| compound | symmetry | case | functional | remark | result | experimental value |
|---|---|---|---|---|---|---|
| BaNi4InO7 | F-43m | spins parallel | HSE06 | - | maximum local spin moment 1.768 μ_B | - |
| Nd6IrO12 | R-3 | - | HSE06 | doubtful | maximum local spin moment 2.787 μ_B | - |
| monoclinic H4FeO2Br2 | C2/m | - | AM05+U+SOC | - | maximum local spin moment 3.753 μ_B; highest atom-resolved orbital moment m_L in absolute value 0.099 μ_B | - |
| triclinic CrPtF6 | P-1 | AFM, alternating (001) planes | PBEsol | - | maximum local spin moment 2.391 μ_B | - |
| monoclinic SrCaIrGaO6 | Cm | - | r2SCAN | - | maximum local spin moment 1.102 μ_B | - |
| orthorhombic CuCrO2 | Cmcm | -3% axial strain in the [100] direction | B3PW91 | - | maximum local spin moment 2.807 μ_B | unstrained CuCrO2 (R-3m): ordered moment 2.8 μB (single crystal, for Cr, 5 K, neutron diffraction) |
| trigonal BaRhSbO6 | P-31c | - | PBEsol | - | maximum local spin moment 1.012 μ_B | - |
| rhombohedral ScCuF6 | R-3m | - | HSE06 | - | maximum local spin moment 1.209 μ_B | - |
| hexagonal PuCl3 | P63/m | (0001) in-plane biaxial strain of +4.5% | r2SCAN | - | maximum local spin moment 4.795 μ_B; strain energy E_s 13.39 meV per atom; avg. in-plane stress (+ = tension) 1.677 GPa | - |